Calculated properties

Q: What does r2SCAN+rVV10 give for a random alloy of AgGa(Te0.25S0.75)2 (I-42d)?
A: The V/N is 23.2 Å³ per atom.

Task: estimate the r2SCAN with HSE06 band edges result for Be_B in orthorhombic Ca3B2N4 (Pnnm) (site 8h at 0.24 0.0 0.26, in the growth that favours it most) (remark: further charges may be stable).
Answer: defect formation energy at the valence band maximum (q = 0) 2.35 eV and defect formation energy at the valence band maximum (q = -1) 3.35 eV

Q: What does HSE06 give for orthorhombic barium nickel fluoride (BaNi2F6) (Pnma) (temperature: 300, grain: 50)?
A: The 4-phonon scattering normalised by total scattering for heat-transporting modes at room temperature (phonon Boltzmann equation, HSE06 hybrid DFT) is 6.1 %, the phonon mean free path at 50% cumulative lattice thermal conductivity at room temperature (BTE, HSE06) is 29.1 nm and the ratio of polycrystalline to single-crystal lattice thermal conductivity for 50 nm grains at room temperature in HSE06 is 67.8 %.

Task: estimate the r²SCAN result for Ti3RhPt2 (P4/mmm) (remark: metallic, and in good metals electrons carry most of the heat).
Answer: Pugh's ductility index (B/G) 2.55, longitudinal elastic wave velocity (v_l) 5.22 km/s, transverse acoustic velocity 2.65 km/s, mean sound velocity v_m 2.97 km/s, T_D 357 K and minimum lattice thermal conductivity κ_min 0.95 W m-1 K-1

Task: estimate the r2SCAN+U and HSE06 result for rhombohedral SrCrSn(PO4)3 (R-3).
Answer: ν of the strongest IR band 1030 cm^-1, I_IR of the strongest band 2794 km/mol, sum of IR intensities 15129 km/mol and wavenumber of the highest-lying longitudinal polar phonon 1247 cm^-1

Q: What does r²SCAN give for Cu2CdSiSeS3 (Cm)?
A: The mass per unit volume is 4.64 g/cm3, the signed distance to the hull of all other phases (positive above) is 14 meV/atom and the cohesive energy (E_coh) is 3.70 eV per atom.

Task: estimate the HSE06+D3 result for orthorhombic lutetium nickel silicide (LuNiSi3) (Cmmm).
Answer: V/N 15.0 Å³ per atom

Q: What does r²SCAN give for a (100) slab of tetragonal hafnium nickel phosphide (HfNi4P2) (P42/mnm) (terminated by half a plane of Hf over Ni)?
A: The specific surface energy is 2.32 J m⁻².

Task: estimate the PET-OMat-S (machine-learned potential) result for hexagonal titanium nickel antimonide (TiNiSb) (P63mc).
Answer: lowest optical-branch frequency at the BZ center (negative for an imaginary mode) 98.65 cm^-1

In the lab, TbFeO3 (orthorhombic perovskite, Pnma) shows an electronic permittivity of 4.81 (single crystal, along c, 300 K, infrared reflectivity fit).
Task: estimate the HSE06, on the structure from r2SCAN+U result for rhombohedral terbium iron oxide (TbFeO3) (R3c).
Answer: ε_∞ 4.93

Q: What does r²SCAN give for orthorhombic La-Ni-In compound LaNi2In5 (Immm)?
A: The real part of the dielectric function at 633 nm is -0.97 and the imaginary part of the dielectric function at 633 nm is 21.

Task: estimate the r2SCAN+U result for BaWF7 (P21/c).
Answer: Pugh's ductility index (B/G) 2.44, longitudinal elastic wave velocity (v_l) 2.62 km/s, transverse acoustic velocity 1.35 km/s, mean sound velocity v_m 1.51 km/s, T_D 181 K and minimum lattice thermal conductivity κ_min 0.48 W m-1 K-1